HSE06@PBE run on BiMg₂BaAs in #12 finished: theoretical bandgap = 1.24 eV
HSE run on chalcopyrite LiInSe2 in I-42d finished: theoretical bandgap = 2.61 eV [measured: LiInSe2 (orthorhombic, Pna21): band gap 2.86 eV (direct)]
HSE run on CsI₃Cl₂ in #38 finished: theoretical bandgap = 2.61 eV
r²SCAN run on AuNaSb in #62 finished: theoretical bandgap = 0.00 eV
HSE run on BeSrRb₂I₆ in #36 finished: theoretical bandgap = 4.88 eV
GW (G₀W₀@LDA) run on KMgAs in P4/nmm finished: theoretical bandgap = 1.57 eV
GGA-PBE run on hcp lutecium, at 0.5 GPa finished: theoretical bandgap = 0.00 eV [measured: Lu (P63/mmc) at ambient pressure: band gap 0 eV (a metal, no gap)]
DD-RSH-CAM with spin-orbit coupling run on chalcopyrite zinc germanium diphosphide in #122 finished: theoretical bandgap = 1.90 eV [measured: band gap 2.2 eV (chalcopyrite, 0 K, direct)]
HSE run on TiCu₃LiS₄ in #215 finished: theoretical bandgap = 2.58 eV [measured: band gap 2.23 eV (powder, diffuse reflectance)]
HSE06@PBE run on calcite calcium carbonate, at 20 GPa finished: theoretical bandgap = 7.32 eV
HSE run on Au₂CsAs in #62 finished: theoretical bandgap = 1.59 eV
r²SCAN run on L12 AgPt₃ in #221 finished: theoretical bandgap = 0.00 eV
HSE run on Ba2BiNbO6 in R-3 finished: theoretical bandgap = 3.16 eV [measured: Ba2BiNbO6 (double perovskite, R-3): band gap 2.8 eV (film, 300 K, UV-vis-NIR absorption)]
r²SCAN+U run on MnU2O6 in Immm finished: theoretical bandgap = 0.57 eV
HSE06@PBE run on Zn₂STe in #160, +1.5% biaxial strain in the (0001) plane finished: theoretical bandgap = 1.14 eV [measured: unstrained ZnS0.5Te0.5 (alloy): band gap 2.36 eV]
HSE06+D3(BJ) run on GaAl3As4 in P-43m, on the lattice of InAl3As4 finished: theoretical bandgap = 1.73 eV [measured: unstrained Ga0.25Al0.75As (alloy, F-43m): band gap 2.0 eV (300 K, indirect, Schottky barrier photoresponse)]